1. RbNaZnS2 in C2/c, +3.6% shear strain between [010] and [100]: PBEsol E_strained − E_unstrained 1.347 meV/atom, σ_shear 0.479 GPa
2. C2Br2F4 in P2_1/c, #14: r²SCAN+rVV10 shifted to the HSE06 gap static index of refraction (electronic only) 1.61, electronic part of the relative permittivity (ε_el) 2.60, real refractive index (589 nm) 1.63, long-wavelength Δn 0.209, birefringence (λ = 589 nm) 0.226, Abbe no. 48
3. YbZnSbF in P4/nmm, #129, on the lattice of EuZnSbF: PBEsol (remark: doubtful: the gap is so narrow that the bands may be crossed or inverted; 4f levels left out) computed direct gap E_g,dir 0.140 eV
4. CuCoSe6 in P-1, #2: r²SCAN color coordinate L* 71, colour parameter a* 0.00, color parameter b* 1, colour coordinate C* (CIELAB) 1
5. polar orthorhombic hafnium(IV) oxide in Pca2_1, #29, O self-interstitial (O_i): PBE0 (remark: the host may rearrange around O_i(+2)) metastable charge-state transition level (2+/+) referenced to the VBM 1.48 eV
6. HfNiAuAl in P-3m1, #164: r²SCAN bare conduction-electron plasma energy E_p 3.46 eV, minimum unscreened plasma energy over polarizations 2.31 eV, lowest bulk plasmon energy 14.30 eV, solar energy absorption of an opaque layer 50 %, fraction of daylight transmitted by a 10-nm-thick film 29 %, hyperbolic bandwidth 0.00 eV
7. ordered Ge0.5Sn0.5S0.5Te0.5 in C2/m, #12: SevenNet-l3i5 (machine-learned potential) frequency of the lowest Γ-point optical mode (negative values denote imaginary frequencies) -80.78 1/cm
8. SrZr4(AsO4)6 in R-3, #148, F dopant on an O site (F_O), site 18f at 0.08 0.22 0.7, in the growth that favours it most: r²SCAN with HSE06 band edges energy of defect formation with the Fermi level at the gap centre 0.76 eV
9. LiBrO4·3H2O in P63mc: r²SCAN and r²SCAN+rVV10 (remark: signs depend on the cell's orientation) purely electronic Pockels coefficient r33 -0.19 pm/V, purely electronic Pockels coefficient r13 0.53 pm/V, purely electronic Pockels coefficient r51 0.57 pm/V
10. YHf2F11 in Ibam, #72: r²SCAN + SOC r2SCAN gap with SOC 7.28 eV
11. La4Cu3Sb8 in P-4m2, #115: r²SCAN+rVV10 position of the reflectivity dip 690 nm, reflectance at the dip 42 %
12. Cu2Au5Zn2 in C2/m, #12: r²SCAN modulus of the zinc nuclear quadrupole coupling e²Qq/h 8.38 MHz, max. NQR freq. (Zn) 2.51 MHz
13. NiIr7 in I4/mmm: PBEsol electronic density of states near the Fermi level (within about 0.2 eV) 1.147 states/eV per atom, isotropic shear modulus μ (Hill approximation) 205.5 GPa, VRH Young's modulus 518.9 GPa, c11 579.3 GPa, c12 263.9 GPa, c13 254.0 GPa
14. Ti4Ni2O in Fd-3m: r²SCAN0 Ti spin moment 0.56 μB, Ni spin moment 0.70 μB
15. Al0.5Ga0.5As/In0.3125Al0.6875As0.75P0.25 on GaAs(001): HSE06 + SOC conduction band offset E_c(In0.3125Al0.6875As0.75P0.25) − E_c(Al0.5Ga0.5As) -0.199 eV, valence band offset E_v(Al0.5Ga0.5As) − E_v(In0.3125Al0.6875As0.75P0.25) 0.082 eV, computed E_g(Al0.5Ga0.5As) 1.956 eV, computed E_g(In0.3125Al0.6875As0.75P0.25) 1.839 eV
16. Cs2Rb2Sb2O5 in Cm, #8: r²SCAN+rVV10 heat of formation -1.69 eV per atom
17. TaNbAl6 in Cmmm: HSE06 (remark: doubtful: it includes the strain energy of another functional's geometry) heat of formation -0.46 eV per atom
18. hafnon (hafnium(IV) silicate), F–vacancy defect pair (F_O–V_Hf): HSE06 (remark: F_O–v_Hf(-5) has rearranged away from the named sites; the host may rearrange around F_O–v_Hf(-5); F_O–v_Hf(-5) may not be converged) metastable charge-state transition level (4-/5-) referenced to the VBM 6.11 eV, metastable charge-state transition level (4-/5-) under the CBM 1.13 eV
19. 2H-tungsten(IV) selenide in P6_3/mmc, #194: r²SCAN and r²SCAN+rVV10 electronic part of the relative permittivity (ε_el) 11.7, ε_ion 0.13, RI 3.43, optical anisotropy Δn 1.288, below-bandgap Fresnel reflectance 0.300, electronic polarisability 11.6 Å³ per formula unit [measured: refractive index = 4.5 (at 589 nm, only one index listed), size of the birefringence = 1.34 (layered, uniaxial, at 1550 nm, optically negative, spectroscopic ellipsometry)]
20. Ba5Pt2O9 in P321, #150: r²SCAN first-neighbor distance r(Pt–O) 2.02 Å, first-neighbor distance r(Ba–O) 2.59 Å
21. Ca3AsN in Pnma, #62, p-type carriers: r²SCAN + SOC S (300 K, doping 1e+18 cm⁻³) 438 μV/K, S (300 K, doping 1e+19 cm⁻³) 252 μV/K, S (300 K, doping 1e+20 cm⁻³) 111 μV/K, S (300 K, doping 1e+21 cm⁻³) 37 μV/K
22. ZrMoSi in Pnma: vdW-DF-cx electronic density of states near the Fermi level (within about 0.4 eV) 0.483 states/eV per atom
23. ordered Zn0.5Hg0.5TiO3 in R3, #146, +2.4% uniaxial strain along [0001]: r²SCAN frequency of the lowest Γ-point optical mode (negative values denote imaginary frequencies) 84.66 1/cm, average electronic part of the relative permittivity 5.806, n_∞ (orientational average) 2.410, birefringence (n_e − n_o) -0.158
24. SnSbO4 in Cmmm, #65: r²SCAN ⟨q_Bader⟩(Sn) 2.56 e, ⟨q_Bader⟩(Sb) 2.60 e, ⟨q_Bader⟩(O) -1.29 e